Simulation summary

delafossite SmCuO2, at a temperature of 300 K by r2SCAN meta-GGA → ω at 50% κph accumulation 42 1/cm, ω at 90% κph accumulation 135 1/cm
Mg2ScCr3S8(01-12) surface (space group R-3m), a half-occupied layer of Mg termination above 2 S, from the bulk band edges by HSE06 hybrid DFT → surface electron affinity (EA) 3.58 eV
LaInAl3 (space group Imma) by r2SCAN meta-GGA → volume-normalized absorption cross section of a small nanosphere in water (400–700 nm) 11 μm²/μm³, volume-normalized absorption cross section of a small nanosphere in water (700–1350 nm) 2.9 μm²/μm³
Pb4O(BO3)(PO4) (space group P21/c), S-for-O substitution (S_O), crystallographic site 4e, x/a = 0.21, y/b = 0.72, z/c = 0.16 by r²SCAN with HSE06 band edges (remark: further charges may be stable) → trap level Et − Ev (2+/4+) 0.73 eV, trap depth Ec − Et (2+/4+) 3.19 eV, trap level Et − Ev (0/2+) 0.86 eV, trap depth Ec − Et (0/2+) 3.06 eV
Hf3MnFe8 (space group P3m1), (11-22) surface by r2SCAN meta-GGA → surface energy γ 2.46 J/m2
Pt3Al (space group P4/mbm), V substituting for Pt (site 1 of 3), 1 in 24 by DFT (PBEsol) (remark: doubtful: the cell's symmetry or starting geometry may have kept it from a lower structure) → substitution energy 0.14 eV
Pm-3m TbHg(100) on Pnma CsPbBr3(010) by r²SCAN+rVV10 with HSE06 band edges (remark: this method failed a lab check: a barrier's change between two metals on one substrate; 4f levels left out) → EF − Ev at the interface 1.37 eV
pilsenite (Bi4Te3) by r²SCAN, intrinsic part, bands filled at 300 K → σSH (r2SCAN, spin ∥ spin current) 255 ħ/e S/cm, spin Hall conductivity σSH from the r2SCAN meta-GGA 627 ħ/e S/cm
ZrGeSi (space group C2/c) by r2SCAN meta-GGA → magnetic moment 0.00 Bohr magnetons per atom
NiAg3O6 (space group Cmmm) by PBEsol+SOC → mean density of states in a window of roughly ±0.2 eV centred on EF 0.740 states/eV per atom
FeZnZr2O6 (space group R3) by HSE06 hybrid DFT → calculated electronic band gap 3.00 eV
C14H11NO2 (space group P-1) by r²SCAN+rVV10 → elastic tensor component C45 3.1 GPa, elastic tensor component C46 5.5 GPa, elastic tensor component C56 -1.5 GPa
Ca2Zr3O8 (space group C2/m) by r2SCAN meta-GGA → u_rms(O) along a at 298 K 0.082 Å, RMS atomic displacement (O, b axis, 298 K) 0.081 Å, rms thermal displacement of O atoms parallel to c at 298 K 0.082 Å
TlInAl2Br8 (space group R-3) by r²SCAN+rVV10 → splitting of the top two valence bands 0.73 eV
hexagonal C(0001) on Ba2PbO4(101), coincidence cell 2 by r²SCAN+rVV10 → closest atomic contact across the interface 2.76 Å, interface dipole (ID) -0.0455 eV
Rb3NaCe2S6 (space group C2/m) by r²SCAN+rVV10 → calculated electronic band gap 1.53 eV
SrAuAs (space group P-6m2), (0001) plane strained biaxially by +1.2% by HSE06 hybrid DFT → mean density of states in a window of roughly ±0.2 eV centred on EF 0.114 states/eV per atom, elastic strain energy 3.981 meV/atom, average in-plane stress (tensile positive) 2.132 GPa
Y2IrZn (space group Amm2), Ir-193 Mossbauer data by r2SCAN meta-GGA → δIS (Ir, rel. to Ir metal) 1.85 mm/s
Zr3Mo3N4 (space group R32), Ta-for-Zr substitution (Ta_Zr), sublattice concentration 1/12 by HSE06 hybrid DFT → mean density of states in a window of roughly ±0.4 eV centred on EF 0.381 states/eV per atom
PtCu2AuZn4 (space group Pmm2) by r2SCAN meta-GGA → bulk elastic modulus 146 GPa
CaNi4AsP2 (space group P4/mmm), Sb-for-P substitution (Sb_P), sublattice concentration 1/8 by r²SCAN+SOC → mean density of states in a window of roughly ±0.4 eV centred on EF 0.553 states/eV per atom
Ca9Sn3O (space group P-3m1) by r2SCAN meta-GGA → bulk elastic modulus 40 GPa
TlBiS2(10-11) deposited on Si(100), coincidence cell 3 by r²SCAN+rVV10 with HSE06 band edges → band offset VBM(TlBiS2) − VBM(Si) -0.0702 eV, band offset CBM(TlBiS2) − CBM(Si) -0.789 eV
CdO (space group P63mc), at 300 K by r2SCAN meta-GGA → frequency at 50% cumulative lattice thermal conductivity for 100 nm grains 66 1/cm, frequency at 90% cumulative lattice thermal conductivity for 100 nm grains 154 1/cm
B2 NiMn, (001) plane strained biaxially by -0.5% by DFT-LDA → average volume per atom 11.3 Å3/atom; vs experimental value: unstrained NiMn (Pm-3m): volume 13.23 Å³/atom (diffraction)
Ni3S (space group C2/m), +5.4% [010]/[100] shear strain by DFT (PBEsol) → calculated electronic band gap 0.00 eV
Pt3Ga2S2 (space group R-3m) by r2SCAN meta-GGA → S 3p PDOS per atom integrated over occupied states 4.3, centre of gravity of the occupied S 3p states with respect to the Fermi energy -5.11 eV
CsRb(O2)Cl (space group Cm) by HSE06 hybrid DFT → size of the largest magnetic moment inside any oxygen atomic sphere 0.32 μ_B
Sc2RhCu (space group Pmma) by r2SCAN meta-GGA → absorptive part of the interband relative permittivity at 3 eV 6.7, absorptive part of the interband relative permittivity at 5 eV 10
ZnCoRhO4 (space group Imma) by r²SCAN+SOC → spin-splitting energy ΔE (VB) 0.00 meV, VB spin-splitting coefficient α 0.00 eV Å, magnitude of the conduction-band spin splitting 0.00 meV, conduction-band spin-splitting coefficient α 0.00 eV Å
CsTmZnTe3(010) surface (space group Cmcm), Cs termination above 2 Te by r²SCAN+rVV10 → surface energy γ 0.32 J/m2
NbSe2 (space group R-3m) by HSE06+D3(BJ) → enthalpy of formation -0.92 eV/atom